Simulation summary

W2Pd3Pt4 in C2/m
functional: DFT (r2SCAN)
calculated energy gap: 0.0 eV

tetragonal C2 Ge2 Hf1 Si3 in P4̄m2, tetragonal
functional: hybrid DFT (HSE06)
calculated energy gap: 0.0 eV

NaSrSn2 in Cmcm
functional: DFT (r2SCAN)
calculated energy gap: 0.0 eV

delafossite copper indium oxide in R3̄m, rhombohedral
functional: PBE0
calculated energy gap: 2.5 eV

rhombohedral Ag1 In2 Ni2 Pd3 in R3m, rhombohedral
functional: hybrid DFT (HSE06)
calculated energy gap: 0.0 eV

orthorhombic Al1 Sn1 Sr2 Te5 in Cmc2₁, orthorhombic
functional: r2SCAN+rVV10
calculated energy gap: 0.0 eV

orthorhombic C₁₃H₉MnNO₅ in Imma, orthorhombic
functional: r2SCAN+rVV10
calculated energy gap: 1.5 eV

triclinic La12 Mo11 N35 O1 Re1 in P1, triclinic
functional: HSEsol
calculated energy gap: 1.1 eV

monoclinic C₂H₂N₆O₄ in P2₁/c, monoclinic
functional: DD-PBE0
calculated energy gap: 6.9 eV

NdTe2Se in Cmcm
functional: hybrid DFT (HSE06)
remark: 4f levels left out
calculated energy gap: 0.0 eV

monoclinic Ac1 Br1 O8 Tc2 in C2/m, monoclinic
functional: hybrid DFT (HSE06)
calculated energy gap: 3.0 eV

Ba2Rh2Zn in R-3m, -2.4% biaxial strain in the (0001) plane
functional: HISS
calculated energy gap: 0.0 eV

monoclinic Pd1 S2 Se4 Ta2 in C2/m, monoclinic
functional: hybrid DFT (HSE06)
calculated energy gap: 0.0 eV

monoclinic ordered PtTe₀.₇₅S₀.₂₅Se in Cm, monoclinic
functional: r2SCAN+D3(BJ)
calculated energy gap: 0.0 eV

orthorhombic ordered Ga₀.₂₅Al₀.₇₅P₀.₇₅Sb₀.₂₅ in Pmm2, orthorhombic
functional: hybrid DFT (HSE06)
calculated energy gap: 1.4 eV

monoclinic C₆H₆IP in P2₁/m, monoclinic
functional: rVV10
calculated energy gap: 2.5 eV

triclinic F6 K1 W1 in P1̄, triclinic
functional: hybrid DFT (HSE06)
calculated energy gap: 2.0 eV

V3O5F in P2/m
functional: hybrid DFT (HSE06)
calculated energy gap: 1.3 eV

monoclinic ordered NaLuSe₁.₂₅S₀.₇₅ in Cm, monoclinic
functional: HSEsol
calculated energy gap: 2.8 eV

trigonal Ag1 At2 Li1 in P3m1, trigonal
functional: hybrid DFT (HSE06)
calculated energy gap: 2.3 eV

monoclinic Li2ZrO3 in C2/c
functional: DFT (PBEsol)
calculated energy gap: 3.9 eV
lab value: smallest direct gap = 5.5 eV (powder, UV-vis diffuse reflectance)

U3Si2C2 in I4/mmm
functional: DFT (r2SCAN)
calculated energy gap: 0.0 eV

monoclinic Hf2 O8 Pb2 Zr1 in C2/m, monoclinic
functional: hybrid DFT (HSE06)
calculated energy gap: 4.5 eV

trigonal F6 Li1 Pt1 in P3̄1c, trigonal
functional: hybrid DFT (HSE06)
calculated energy gap: 1.1 eV

Cu2HgSiSeTe3 in Cm, (010) surface, 12.8 Å film
functional: r2SCAN+SOC
remark: doubtful: the cells may differ in a second way, such as a distortion that only some of them made, so their differences needn't come from the stated change
calculated energy gap: 0.5 eV

marokite (CaMn₂O₄)
functional: hybrid DFT (HSE06)
calculated energy gap: 3.6 eV

orthorhombic Ir3 V1 in Pmmn, orthorhombic
functional: hybrid DFT (HSE06)
calculated energy gap: 0.0 eV

tetragonal Bi2 Ce1 O4 Te1 in P4/mmm, tetragonal
functional: hybrid DFT (HSE06)
calculated energy gap: 0.2 eV

tetragonal Ag1 S2 Sc1 in P4̄2₁m, tetragonal
functional: HSE12s
calculated energy gap: 1.8 eV

tetragonal Ga3 Mg2 Si1 Y6 in I4mm, tetragonal, -0.8% biaxial strain parallel to (001)
functional: hybrid DFT (HSE06)
calculated energy gap: 0.0 eV

PaO(AsO4) in C2/c
functional: DFT (r2SCAN)
calculated energy gap: 3.5 eV

trigonal C1 N2 Zr3 in P3̄m1, trigonal
functional: hybrid DFT (HSE06)
calculated energy gap: 0.0 eV